{"formula": "AgMg2InSe4", "sg": "I-42m", "xc": "r2SCAN+rVV10", "incompressibility [GPa]": 52}
{"formula": "KIrO2", "sg": "P-3m1", "xc": "Hartree-Fock+SOC", "incompressibility [GPa]": 130}
{"formula": "Na2CdSiO4", "sg": "I-42m", "xc": "r2SCAN", "incompressibility [GPa]": 86}
{"formula": "HfMn2Ga5", "sg": "I4/mmm", "xc": "r2SCAN", "incompressibility [GPa]": 99}
{"formula": "YCo2CP", "sg": "Cmcm", "xc": "r2SCAN", "incompressibility [GPa]": 173}
{"formula": "DyWC2", "sg": "Pnma", "xc": "r2SCAN", "incompressibility [GPa]": 220}
{"formula": "CoTi(SO4)3", "sg": "Cc", "xc": "r2SCAN+U", "incompressibility [GPa]": 66}
{"formula": "Sr3LaSbTe3", "sg": "P4/mmm", "xc": "r2SCAN+rVV10", "incompressibility [GPa]": 42}
{"formula": "ZnBe4S5", "sg": "I-4", "xc": "r2SCAN", "incompressibility [GPa]": 93}
{"formula": "orthorhombic GdVO3", "xc": "r2SCAN+U", "incompressibility [GPa]": 194}
{"formula": "CuSbTe", "sg": "C2/m", "xc": "r2SCAN+rVV10", "incompressibility [GPa]": 45}
{"formula": "B20 CoSi", "sg": "P2_13", "xc": "revPBE+D3", "incompressibility [GPa]": 254, "observed": "bulk modulus 207 GPa"}
{"formula": "NiPd2As2", "sg": "Ibam", "xc": "r2SCAN", "incompressibility [GPa]": 139}
{"formula": "YAG (Y3Al5O12)", "sg": "Ia-3d", "xc": "BEEF-vdW", "incompressibility [GPa]": 167, "observed": "bulk modulus 185 GPa (single crystal, 295 K, from measured single-crystal elastic constants)"}
{"formula": "brenkite (Ca2(CO3)F2)", "xc": "r2SCAN", "incompressibility [GPa]": 81}
{"formula": "Ti2FeIr", "sg": "P4/mmm", "xc": "r2SCAN", "incompressibility [GPa]": 186}
{"formula": "K3Na2LiTeO6", "sg": "Cc", "xc": "r2SCAN", "incompressibility [GPa]": 61}
{"formula": "goethite (FeO(OH))", "xc": "r2SCAN+U", "incompressibility [GPa]": 122, "observed": "bulk modulus 129 GPa (goethite, powder, 298 K, synchrotron XRD)"}
{"formula": "HfTiPd2Ge4", "sg": "P4mm", "xc": "MACE-MPA-0 (machine-learned potential)", "incompressibility [GPa]": 125}
{"formula": "CaSc4In5", "sg": "P4/mmm", "xc": "r2SCAN", "incompressibility [GPa]": 62}
{"formula": "Ga5P4As", "sg": "I-4m2", "xc": "PBEsol", "incompressibility [GPa]": 82}
{"formula": "ZrTaC2", "sg": "R-3m", "xc": "r2SCAN", "incompressibility [GPa]": 284}
{"formula": "CsFeSiO4", "sg": "Pna2_1", "xc": "r2SCAN", "incompressibility [GPa]": 44}
{"formula": "CoP2O6", "sg": "C2/c", "xc": "r2SCAN+U", "incompressibility [GPa]": 88}